| Compound | Symmetry | Case | Functional | Remark | Theoretical Eg [eV] | measured |
|---|---|---|---|---|---|---|
| KHClI | Pm | - | DD-r²SCANH | - | 6.9 | - |
| HfTiNbGe | P4mm | - | HSE | - | 0.0 | - |
| Li2PbTeO6 | R3 | - | r²SCAN | - | 1.6 | - |
| Mg3BN3 | P63/mmc | +3% uniaxial strain along [1-100], other dimensions held | GGA-PBEsol | - | 1.1 | - |
| InBPAs | Pmn21 | - | HSE06@PBE | - | 0.9 | - |
| calcio-olivine (calcium orthosilicate) | - | - | r²SCAN+rVV10 | - | 4.7 | - |
| Ti2V3Ru | P63/mmc | - | r²SCAN | - | 0.0 | - |
| TaNTe | P4/nmm | at the lattice parameters of UNTe | HSEsol | - | 0.0 | - |
| FeO4 | I-42m | - | r²SCAN+D3(BJ) | doubtful: two programs disagree under rev-vdW-DF2 | 0.6 | - |
| IrCuZnGa | - | film, in (100) orientation,, t ≈ 10 Å, outermost Cu atoms replaced with Li | HSE | - | 0.0 | - |
| CdBiO2I | I4mm | - | HSE | - | 2.4 | CdBiO2I (alloy, I4/mmm): band gap = 2.52 eV (nanostructure, optical absorption edge) |
| GeSeS | P-4m2 | (2,2) superlattice | HSEsol | - | 0.9 | - |